CsKCa2Sb2 [P4mm] by r2SCAN+rVV10 -> root mean square atomic displacement (Cs, ∥ c, 298 K) 0.147 angstrom, r.m.s. amplitude of thermal vibration of Cs transverse to the c-axis at T = 298 K 0.180 angstrom, root mean square atomic displacement (K, ∥ c, 298 K) 0.182 angstrom, r.m.s. amplitude of thermal vibration of K transverse to the c-axis at T = 298 K 0.247 angstrom, root mean square atomic displacement (Ca, ∥ c, 298 K) 0.149 angstrom, r.m.s. amplitude of thermal vibration of Ca transverse to the c-axis at T = 298 K 0.118 angstrom
MoOF [P3m1] by r2SCAN+U+rVV10 -> distance between the nearest molybdenum and oxygen atoms 2.07 angstrom, distance between the nearest molybdenum and fluorine atoms 2.18 angstrom
SrHCl (strontium hydride chloride) [P4/nmm] by r2SCAN+rVV10 -> compression modulus 45 GPa
SrCuGe3 [I4mm] by BEEF-vdW -> heat of formation -0.30 eV/atom
LiZrSe2 [P-3m1], (11-20) surface, 11.0 Å film by r2SCAN+SOC -> calculated bandgap 0.00 eV
YInTe2 [Amm2] by r2SCAN+rVV10 shifted to the HSE06 gap -> n_a(589 nm) 1.96, n_b(589 nm) 3.38, refractive index at 589 nm for light polarized along c 4.65
Cu2RhO2(SeO4) [C2/c] by r²SCAN -> elastic stiffness C44 70.1 GPa, elastic stiffness C55 34.4 GPa, elastic stiffness C66 9.9 GPa, elastic stiffness C15 14.6 GPa, elastic stiffness C25 18.1 GPa, elastic stiffness C35 1.8 GPa
C6H4BClFIO2 [P-1] by r2SCAN+rVV10 -> distance between the nearest iodine and chlorine atoms 2.50 angstrom
hexagonal lanthanum sesquioxide by r²SCAN -> lanthanum electric field gradient (V_zz) 11.7 ×10²¹ V/m², asymmetry parameter of the electric field gradient at La 0.00, absolute value of the nuclear quadrupole coupling constant of lanthanum 58.3 MHz, highest La NQR frequency 12.5 MHz [experiment: quadrupole coupling = 59 MHz (for La, for ¹³⁹La, by nuclear magnetic resonance, on a powder)]
monoclinic Ga2O3(100)/cubic Si(100) heterojunction by r2SCAN+rVV10 with HSE06 band edges (remark: this method missed its lab check) -> valence band discontinuity ΔE_v (positive if higher in Ga2O3) -3.15 eV, conduction band discontinuity ΔE_c (positive if higher in Ga2O3) -0.10 eV [experiment: the interface of Si with Ga2O3 (amorphous): valence band offset = 3.5 eV (Si's edge is the higher, amorphous Ga2O3, by PLD, XPS Kraut method), conduction band offset = 0.2 eV (Ga2O3's edge is the higher, amorphous Ga2O3, by PLD, XPS Kraut method)]
In3Ga3P5As [P3m1], -2% uniaxial strain along [1-100] by HSE06@PBE -> calculated bandgap 1.28 eV
Cr2FeIr [Immm] by r²SCAN -> absorptive part ε_2 of the interband dielectric function averaged from 800 to 2500 nm 46
Ag2CO3 [P21/m], interstitial Li, in equilibrium with the phases into which the crystal would decompose by r2SCAN with HSE06 band edges (remark: further charges may be stable) -> energy of formation for net charge +1 with the electron chemical potential at the VBM 0.93 eV
TbMnGe [Pnma] by r²SCAN (remark: metallic, and in good metals electrons carry most of the heat) -> Pugh's ductility index (B/G) 1.38, longitudinal acoustic velocity 4.53 km/s, transverse speed of sound 2.75 km/s, average sound velocity 3.04 km/s, θ_D 333 K, minimum lattice contribution to the thermal conductivity 0.76 W/m·K
L12 NbZn3 by HSE -> average DOS within approximately ±0.2 eV of the Fermi level 0.291 states/eV per atom, average Fermi velocity 6.626 10⁵ m/s
Cu5MnBr12 [C2/m] by r2SCAN+U+rVV10 -> average spin moment m_s per Mn site including the moments it induces 5 μB
ZrOS (zirconium oxide sulfide) [P213], at a temperature of 600 K by r²SCAN -> phonon frequency below which 50% of the heat is carried for a grain size of 100 nm 91 cm^-1, phonon frequency below which 90% of the heat is carried for a grain size of 100 nm 219 cm^-1
Cr2N (chromium heminitride) [P-31m] by B3LYP -> calculated bandgap 0.00 eV [experiment: band gap = 0 eV (metallic, no gap)]
Y3Pd3Al8 [C2/m] by r²SCAN -> free-carrier plasma energy without interband screening 3.14 eV, minimum Drude plasma frequency over polarization directions 2.63 eV, lowest plasmon energy 15.07 eV, negative of the ratio of the real to the imaginary part of the permittivity at 633 nm 0.17, solar absorptance of an opaque sample 40 %, light transmittance τ_v of a 10 nm layer 23 %
MgLa2SiO6 [R-3], (0001) in-plane biaxial strain of -3.6% by HSE -> lattice parameter a 5.195 angstrom, lattice parameter c 13.38 angstrom, calculated density 6.789 g/cc, mean NN distance 1.932 angstrom, minimum first-shell distance around La 2.493 angstrom, maximum distance from La to its first-shell neighbors 2.738 angstrom
RbZnAuTe2 [Cmme] by HSE -> calculated bandgap 2.17 eV
CaTiN2 [Pmmn] by HSE -> calculated minimum direct band gap 1.825 eV
ordered Al0.5Ga0.5P0.25Sb0.75 [Amm2] by MACE-MPA-0 (machine-learned potential) -> G_Hill 27.35 GPa, Young's modulus E in the Hill approximation 70.18 GPa, ω_max(Γ) of the simulation cell 374.7 cm^-1, Poisson's ratio (Voigt–Reuss–Hill average) 0.283, empirical-model Hv 4.130 GPa, longitudinal wave speed c_L in a polycrystal 4.493 km/s
LiMg2Ga [Fm-3m], n-type carriers by r2SCAN + SOC (remark: The undoped crystal's own electrons and holes change the coefficient by 10 μV/K or more up to 10²¹ per cm³ at 300 K, up to 10²¹ at 600 K and up to 10²¹ at 900 K, and the second set's often at heavier doping and lower temperature too. Those values hang on the overlap, and on giving electrons and holes the same relaxation time. r2SCAN can close a real gap. HSE06 gives these bands no gap) -> 300 K Seebeck coefficient when doped to 1e+18 carriers per cubic centimeter -1 μV/K, 300 K Seebeck coefficient when doped to 1e+19 carriers per cubic centimeter -1 μV/K, 300 K Seebeck coefficient when doped to 1e+20 carriers per cubic centimeter -2 μV/K, 300 K Seebeck coefficient when doped to 1e+21 carriers per cubic centimeter -5 μV/K